The first ionization energy of the nitrogen atom is 14.53 eV. In the gas phase, vanadium has a first ionization energy of 6.75 eV as a free atom. Es has a first ionization energy of 6.37 eV. The first ionization energy of scandium is 6.56 eV. The first ionization energy of the astatine atom is 9.32 eV. Gallium has a first ionization energy of 6.00 eV.